DFT results

lithium manganese dioxide (LiMnO2) (P2_1/c) was studied in r²SCAN+U, where its density equals 4.36 g/cm³. In the lab, LiMnO2 (orthorhombic, Pmmn) shows a density of 4.2 g/cm³. AuInSn (Amm2) was studied in r2SCAN, where its volume equals 24.4 Å³/atom. L21 VFe2Al was studied in PBE, where its lowest optical phonon at the zone centre (negative if imaginary) equals 230.7 cm⁻¹. Within PBEsol, O1-lithium titanium disulfide is found to have a phonon-limited resistivity at 300 K of 77.3 μΩ cm. Within LDA, wurtzite GaN (P63mc) (at 12 GPa) is found to have a volume of 10.6 Å³/atom. As measured, GaN (P63mc) at ambient pressure has a volume of 11.52 Å³/atom (diffraction). Within PBE, NaCaBi (P6_3/mmc) is found to have a density of 4.94 g/cm³, an energy above competing phases of -27 meV/atom, a cohesive energy of 2.52 eV/atom and a states at Fermi level of 0.01 per eV per atom. Within r2SCAN, LiRhAl2 (Fm-3m) is found to have a volume of 13.6 Å³/atom. Experimentally, it has a volume of 13.35 Å³/atom (diffraction). Within HSE06, Cs2RhTlH6 (Fm-3m) is found to have a net magnetic moment of 0.00 μB/atom.